With PET-OMAD-S (machine-learned potential), we obtain for AlBNP (P3m1) a B_0 of 166 GPa. Calculations on beta-LiAl (Fd-3m) (+2% uniaxial strain along [110]) with DFT-r2SCAN yield a calculated VBM–CBM gap of 0.0 eV. When unstrained LiAl (NaTl type, Fd-3m) is measured, the band gap is 0 eV (metallic, no gap). With PET-OMAD-S (machine-learned potential), we obtain for L10 NiCu (P4/mmm) a modulus of rigidity (Hill average) of 67.35 GPa, a modulus of elasticity (Hill average) of 180.7 GPa, an elastic modulus C11 of 314.6 GPa, an elastic modulus C12 of 92.98 GPa, an elastic modulus C13 of 164.0 GPa and an elastic modulus C33 of 237.6 GPa. Experiment gives Cu0.5Ni0.5 (alloy, Fm-3m) a Young's modulus of 200 GPa (film, homogeneous annealed foil, (111) texture, in-plane, microtensile test). With PBEsol with the coupling to phonons, we obtain for PdTeSe (P3m1) an electronic heat capacity coefficient γ_el of 4.96 mJ/(mol K²). With DFT-r2SCAN, we obtain for CaNi₂Ge₂ (I4/mmm) a square root of the Fermi-surface average of v_F² of 5.44 10⁵ m/s. Calculations on YMgAl (P-62m) (pH: 7) with a Pourbaix diagram (r2SCAN, with tabulated energies of ions and oxides) yield a Gibbs free energy relative to the stable Pourbaix phases at 0 V and pH 7 of 4.64 eV per atom and a fraction of non-O, non-H atoms dissolved or released as gas at pH 7 and 0 V of 67 %. Calculations on GdPtAu₄ (R3m) with DFT-r2SCAN yield a mass density of 16.46 g cm⁻³, an energy above the convex hull of competing phases of 8 meV atom⁻¹, a cohesion energy of 4.46 eV per atom and a total DOS at the Fermi energy of 0.44 per eV per atom. With r2SCAN+U, we obtain for CaCo₂O₄ (Fd-3m) a net spin moment of 0.0 Bohr magnetons per atom. With DFT-PBE, we obtain for MgCrF₆ (R-3) a net spin moment of 0.2 Bohr magnetons per atom. With DFT-HSE06, we obtain for Rb₂NaAs (Cmcm) an atomic volume of 38 Å^3/atom. With DFT-r2SCAN, we obtain for CaAlSi (P6₃/mmc) a net spin moment of 0.0 Bohr magnetons per atom. Calculations on trirutile-type Li₂TiF₆ with r2SCAN+rVV10 yield an atomic volume of 10 Å^3/atom. As measured, it has a volume of 10.64 Å³/atom (diffraction).